{"formula": "Y2In2SeS3", "sg": "P3m1", "xc": "r2SCAN+rVV10 and r2SCAN", "largest shear thickness coupling k2 [%]": 0.7, "largest clamped film e31f [C/m²]": 0.21, "largest harvesting figure [GPa]": 0.13}
{"formula": "Ba2GaNbO6", "sg": "P4/mmm", "xc": "r2SCAN+D3(BJ)-ATM", "lowest optical phonon at the zone centre (negative if imaginary) [cm⁻¹]": -77.65, "mean electronic relative permittivity": 4.983, "long-wavelength refractive index (mean over directions)": 2.232}
{"formula": "Cs4NiPtSe4", "sg": "Cm", "xc": "PBEsol", "formation energy [eV per atom]": -0.82}
{"formula": "Gd2Sn2O7 (gadolinium stannate)", "sg": "Fd-3m", "xc": "r2SCAN", "highest mode slope [cm-1/GPa]": 5.3, "highest mode Gruneisen parameter": 1.34, "least Gruneisen parameter of modes from 50 cm-1": 0.69, "bulk modulus [GPa]": 185, "observed": "bulk modulus 193 GPa (polycrystal, ultrasonic resonance)"}
{"formula": "La2AgSi", "sg": "P21/m", "xc": "r2SCAN", "plasma frequency [eV]": 1.90, "rms Fermi velocity [×10⁵ m/s]": 2.51, "resistivity times mean free path [×10⁻¹⁶ Ω m²]": 36.6, "lowest plasma frequency [eV]": 1.69, "highest plasma frequency [eV]": 2.20, "resistivity times mean free path along best axis [×10⁻¹⁶ Ω m²]": 27.8}
{"formula": "Ti5Ge3", "sg": "P63/mcm", "case": "Au at the Ge position (AuGe), 1/12 substitution", "xc": "HSE06", "substitution energy [eV]": 1.65}
{"formula": "NiRh4Zn2Sn", "sg": "P4/mmm", "xc": "r2SCAN", "site moments (Ni) [μB]": 1.21, "site moments (Rh) [μB]": 0.34}
{"formula": "KLaAu2Sb2", "sg": "P-3m1", "xc": "HSE06", "calculated band gap [eV]": 0.00}
{"formula": "Li2CuO3", "sg": "C2/m", "xc": "r2SCAN+U+rVV10", "remark": "the magnetic order is undecided", "net magnetic moment [μB per atom]": 0.17}
{"formula": "SrBi4Fe5O15", "sg": "P1", "xc": "r2SCAN+U", "net magnetic moment [μB per atom]": 0.16}
{"formula": "La2O2Te (lanthanum oxytelluride)", "sg": "P-3m1", "xc": "TM", "calculated smallest direct gap [eV]": 1.192}
{"formula": "Ra3Nb2S7", "sg": "I4/mmm", "xc": "r2SCAN+rVV10", "colour CIELAB (L*)": 59, "colour CIELAB (a*)": -3, "colour CIELAB (b*)": -11, "colour CIELAB (C*)": 11}
{"formula": "LuSBr", "sg": "Pmmn", "case": "electron transport", "xc": "r2SCAN with spin–orbit coupling", "Seebeck coefficient at 900 K (doping 1e+18 per cm³) [μV/K]": -750, "Seebeck coefficient at 900 K (doping 1e+19 per cm³) [μV/K]": -552, "Seebeck coefficient at 900 K (doping 1e+20 per cm³) [μV/K]": -357, "Seebeck coefficient at 900 K (doping 1e+21 per cm³) [μV/K]": -179}
{"formula": "Pd2PtGa", "sg": "P4/mmm", "xc": "r2SCAN", "electrons per atom (filled shells, Pd 4d)": 9.2, "band centre from the Fermi level (filled shells, Pd 4d) [eV]": -2.84, "electrons per atom (filled shells, Pt 5d)": 9.0, "band centre from the Fermi level (filled shells, Pt 5d) [eV]": -3.04, "electrons per atom (filled shells, Ga 4s)": 1.2, "band centre from the Fermi level (filled shells, Ga 4s) [eV]": -6.54}
{"formula": "MgCoO3", "sg": "P-1", "xc": "HSE06", "calculated band gap [eV]": 2.81}
{"formula": "Mo2RuCo3", "sg": "R-3m", "xc": "r2SCAN", "refractive index at 193 nm": 0.908, "extinction coefficient at 193 nm": 2.611}